Formula; Symmetry; Method; Estimated energy of Ce³⁺'s 5d-4f emission [eV]
Ca2SiSe4; Pnma, No. 62; an estimate of Ce³⁺'s light (PBEsol ΔSCF and a learned potential's force constants, scaled to measurement); 2.37
LaLuI6; R3, No. 146; an estimate of Ce³⁺'s light (r²SCAN+U ΔSCF and a learned potential's force constants, scaled to measurement); 3.05
Na2Ba3Sr3Ca2B6N12; R-3m, No. 166; an estimate of Ce³⁺'s light (PBEsol ΔSCF and a learned potential's force constants, scaled to measurement); 2.41